Reported measurements

## Cu2In (Ni2In type, P63/mmc, 6 atoms per cell)
Lab-measured results
unit cell volume: 83 Å³

## Ba2CaFe2CuF14 (C2/c, Z = 4, diffraction)
Lab-measured results
unit cell volume: 1090 Å³

## CrTe2 (P-3m1, 3 atoms per cell, single crystal, 120 K, single-crystal X-ray diffraction)
Lab-measured results
unit cell volume: 75 Å³

## TaC (cubic, Fm-3m, 8 atoms per cell)
Lab-measured results
unit cell volume: 88 Å³

## ZnBi2O6 (trirutile, P42/mnm, Z = 2, X-ray diffraction)
Lab-measured results
unit cell volume: 228 Å³

## Tb3In5S12 (P21/m, Z = 2, diffraction)
Lab-measured results
unit cell volume: 906 Å³

## CaSb2H2F14 (P21/c, Z = 4, diffraction)
Lab-measured results
unit cell volume: 1080 Å³

## Cs5CaNi4F15 (P63/mmc, Z = 2, 300 K, diffraction)
Lab-measured results
unit cell volume: 852 Å³

## Sb (R-3m, hexagonal axes, 6 atoms per cell, 299 K, diffraction)
Lab-measured results
unit cell volume: 181 Å³

## FeS (mackinawite, P4/nmm, Z = 2, natural mineral, minor Ni)
Lab-measured results
unit cell volume: 68 Å³

## PrPO4 (P21/c, Z = 4, diffraction)
Lab-measured results
unit cell volume: 295 Å³

## Dy4Si3S12 (P21/c, 76 atoms per cell, 293 K, diffraction)
Lab-measured results
unit cell volume: 1710 Å³

## C9H5ClN2O2 (P-1, Z = 2, 293 K, diffraction)
Lab-measured results
unit cell volume: 416 Å³

## CoF2 (P42/mnm, 6 atoms per cell, diffraction)
Lab-measured results
unit cell volume: 70 Å³

## C4H3HgI2N2 (Cmcm, Z = 8, 296 K, diffraction)
Lab-measured results
unit cell volume: 1670 Å³

## Mo3N2O10 (Pnma, Z = 4, diffraction)
Lab-measured results
unit cell volume: 929 Å³

## Si3N4 (γ, spinel, Fd-3m, 56 atoms per cell)
Lab-measured results
unit cell volume: 463 Å³

## TiFe (Pm-3m, 2 atoms per cell, superlattice lines not definitely detectable, X-ray diffraction)
Lab-measured results
unit cell volume: 26 Å³

## Cs2Sn2O3 (Pnma, Z = 4, diffraction)
Lab-measured results
unit cell volume: 746 Å³

## ZnH5C3N5O3 (Cc, 68 atoms per cell, 296 K, diffraction)
Lab-measured results
unit cell volume: 654 Å³

## C3H3ON (Pca21, Z = 8, 110 K, diffraction)
Lab-measured results
unit cell volume: 615 Å³

## Cd3As2 (Zn3P2 type, P42/nmc, Z = 8)
Lab-measured results
unit cell volume: 1010 Å³

## H8C3SN3ClO (P212121, 68 atoms per cell, 298 K, diffraction)
Lab-measured results
unit cell volume: 759 Å³

## VAl3 (TiAl3 type, I4/mmm, Z = 4, face-centred tetragonal cell)
Lab-measured results
unit cell volume: 238 Å³